First-principles data

With r2SCAN meta-GGA, we obtain for YPd5Al2 (I4/mmm) an electrical resistivity at 300 K of 9.3 μΩ-cm.
Calculations on Ti4CN3 (Pm-3m) with DFT (PBEsol) yield an electrical resistivity at 300 K of 15.1 μΩ-cm.
With DFT (PBEsol), we obtain for W (biaxially strained by -2% in the (001) plane) an electrical resistivity at 300 K of 4.9 μΩ-cm. In experiments on unstrained W (bcc, Im-3m), the resistivity is 5.49 μΩ cm (293 K).
Calculations on RhMg (Pm-3m) (on the lattice of RhAl) with r2SCAN meta-GGA yield an electrical resistivity at 300 K of 3.0 μΩ-cm.
With r2SCAN meta-GGA, we obtain for Nb2AlC MAX phase (P63/mmc) an electrical resistivity at 300 K of 16.2 μΩ-cm. When it is measured, the resistivity is 29 μΩ cm (300 K).
With r2SCAN meta-GGA, we obtain for rock-salt ScS (Fm-3m) (remark: doubtful) an electrical resistivity at 300 K of 34.5 μΩ-cm. As measured, it has a resistivity of 20 μΩ cm (300 K).
With DFT (PBEsol), we obtain for BaCd (Pm-3m) an electrical resistivity at 300 K of 23.0 μΩ-cm.
Calculations on LiBaSrAu (Pmmn) with DFT (PBEsol) yield an electrical resistivity at 300 K of 47.8 μΩ-cm.
With r2SCAN meta-GGA, we obtain for Li2CuSi2 (I41/amd) an electrical resistivity at 300 K of 11.6 μΩ-cm.
With DFT (PBEsol), we obtain for TaWGe4 (P4/mmm) an electrical resistivity at 300 K of 18.1 μΩ-cm.
Calculations on LaCu2 (P6/mmm) with DFT (PBEsol) yield an electrical resistivity at 300 K of 18.1 μΩ-cm.
Calculations on HfWC (P3m1) with r2SCAN meta-GGA (remark: doubtful) yield an electrical resistivity at 300 K of 89.5 μΩ-cm.
With DFT (PBEsol), we obtain for Pt an electrical resistivity at 300 K of 8.3 μΩ-cm. Experimentally, Pt (Fm-3m) has a resistivity of 10.5 μΩ cm (bulk value).
Calculations on TiWAlC (P-6m2) with DFT (PBEsol) yield an electrical resistivity at 300 K of 40.7 μΩ-cm.
With DFT (PBEsol), we obtain for W2Ta (P-3m1) an electrical resistivity at 300 K of 3.9 μΩ-cm.
Calculations on WMoB (P3m1) with r2SCAN meta-GGA yield an electrical resistivity at 300 K of 11.9 μΩ-cm.